Computed values

We ran hybrid DFT (HSE06) on Cs$_{2}$F$_{6}$NaTi in C2/m and found that its electronic permittivity is 2.21, its refractive index is 1.49, its birefringence is 0.004, its reflectance below the gap is 0.038 and its electronic polarisability is 12.1 Å³ per formula unit. When a (1 1 1)-oriented surface of L12 Pt$_{3}$Sc (slab: large) is calculated with RPBE, the adsorption energy of C by RPBE is 1.534 eV, the adsorption energy of CH3 by RPBE is 0.68 eV and the adsorption energy of C less that of CH3 by RPBE is 0.86 eV. When Rb2PtBrCl3 in Amm2 is calculated with r²SCAN+rVV10, the electron density of states mass is 1.3 m_e, the effective density of conduction states at 300 K is 3.9e+19 per cm³, the distance to the next conduction band is 3.27 eV, the hole mass is 8.0 m_e, the hole density of states mass is 9.0 m_e and the effective density of valence states at 300 K is 6.8e+20 per cm³. When P$_{3}$Se$_{8}$Ta$_{2}$ in Pbam is calculated with r²SCAN+rVV10, the states at the Fermi level per eV per atom of its element (Ta 5d) is 0.13, the states at the Fermi level per eV per atom of its element (P 3p) is 0.17 and the states at the Fermi level per eV per atom of its element (Se 4p) is 0.28. When MgO$_{6}$PtTe in P$\bar{3}$1c is calculated with r²SCAN shifted to the HSE06 gap, the onset of direct absorption at 1 per μm is 4.24 eV, the calculated onset above band gap is 0.25 eV, the onset of direct absorption at 10 per μm is 4.62 eV, the direct absorption at 589 nm is 0.00 per μm and the efficiency of an ideal solar cell 0.5 μm thick by direct absorption is 0.0 %. We ran phonons at Γ and the response to a field (r²SCAN+U) on LiAg3Ni2O6 in C2/m (temperature: 600, bands: hse06, carriers: electrons, doping: 19) and found that its static permittivity, as AMSET was given it is 15.1 and its polar phonon's effective energy is 40 meV. When SrAu3Zn2 in P6/mmm is calculated with DFT (r2SCAN), the resistivity times mean free path along worst axis is 16.9 ×10⁻¹⁶ Ω m². We ran r²SCAN+rVV10 on Pb$_{7}$SnTe$_{8}$ in Fm$\bar{3}$m and found that its rms displacement along one axis at 298 K (Pb) is 0.136 Å, its rms displacement along one axis at 298 K (Sn) is 0.151 Å and its rms displacement along one axis at 298 K (Te) is 0.108 Å. We ran r²SCAN+rVV10 on LaSe$_{4}$Y$_{3}$ in P6$_{3}$/mmc and found that its formation energy is -2.09 eV/atom. When CmH$_{2}$At in R$\bar{3}$m is calculated with r²SCAN+rVV10 shifted to the HSE06 gap, the refractive index at long wavelengths is 2.49, the electronic permittivity is 6.22, the refractive index at 589 nm is 2.65, the birefringence at long wavelengths is 0.012, the birefringence at 589 nm is 0.037 and the onset of direct absorption at 1 per μm is 3.00 eV. When GaMnNi$_{2}$ in Fm$\bar{3}$m is calculated with DFT (r2SCAN), the log moment slope with log volume is 0.73 and the hydrostatic bulk modulus is 163 GPa. As measured, it has a bulk modulus of 146 GPa (L2_1). We ran r²SCAN+rVV10 on InSe(0001) (P6$_{3}$/mmc) covered by fcc Cu(111) and found that its shortest distance across is 2.42 Å and its interface dipole is 0.275 eV. When Mn substituting for Co in Ir2Co in C2/m (25% Mn) is calculated with PBEsol+DMFT, the largest lasting moment of a d shell in the paramagnet is 1.841 μB and the largest instantaneous moment of a d shell is 2.661 μB. When AlBiCdMgTe$_{2}$ in P6$_{3}$mc is calculated with r²SCAN+rVV10, the calculated band gap is 0.81 eV. When AlO$_{4}$Sb in I4$_{1}$md (at 600 K) is calculated with DFT (r2SCAN), the lattice thermal conductivity (a) is 12 W/(m K), the lattice thermal conductivity (b) is 12 W/(m K) and the lattice thermal conductivity (c) is 13 W/(m K). When Pt$_{3}$SbY in I4mm is calculated with DFT (r2SCAN), the resistivity times mean free path along worst axis is 20.6 ×10⁻¹⁶ Ω m². When Ba2Si3O8 in P21 is calculated with PET-OMAD-S (machine-learned potential), the volume is 15.6 Å³/atom. When it is measured, the volume is 15.67 Å³/atom (diffraction). We ran r²SCAN+rVV10 on AlAuSe$_{2}$ in P4$_{2}$/m and found that its bulk over shear modulus is 2.11, its longitudinal sound speed is 2.30 km/s, its transverse sound speed is 1.24 km/s, its mean sound speed is 1.38 km/s, its Debye temperature is 136 K and its minimum lattice thermal conductivity is 0.29 W/(m K). When Ag$_{2}$Al$_{2}$S$_{3}$Te in C2 is calculated with DFT (r2SCAN) (remark: signs depend on the cell's orientation), the Pockels coefficient (r32) is 2.29 pm/V, the Pockels coefficient (r43) is 2.05 pm/V, the Pockels coefficient (r52) is 1.76 pm/V, the Pockels coefficient (r41) is 1.55 pm/V, the Pockels coefficient (r63) is 1.47 pm/V and the Pockels coefficient (r22) is 1.03 pm/V. We ran r²SCAN+rVV10 on a (3 3 1)-oriented surface of vacancy-ordered double perovskite Cl$_{6}$Cs$_{2}$Sn (top layer 2 Cl, then CsCl) and found that its surface energy is 0.20 J/m2. When InLaPd in P$\bar{6}$m2 is calculated with AM05, the volume is 24.0 Å³/atom. When AsLa$_{3}$O$_{3}$ in C2/m is calculated with DFT (r2SCAN), the mean Bader basin volume (La) is 20.9 Å³, the mean Bader basin volume (As) is 37.6 Å³ and the mean Bader basin volume (O) is 15.9 Å³. We ran DFT (r2SCAN) on B$_{4}$O$_{9}$Sn$_{3}$ in P2$_{1}$/c and found that its volume is 13.2 Å³/atom. When Rb$_{2}$Se$_{2}$ in P$\bar{6}$2m is calculated with r²SCAN+rVV10 and r²SCAN, the electron Frohlich coupling is 2.77, the electron polaron binding is 44 meV, the hole Frohlich coupling is 5.41, the hole polaron binding is 89 meV and the mean longitudinal polar phonon is 15 meV.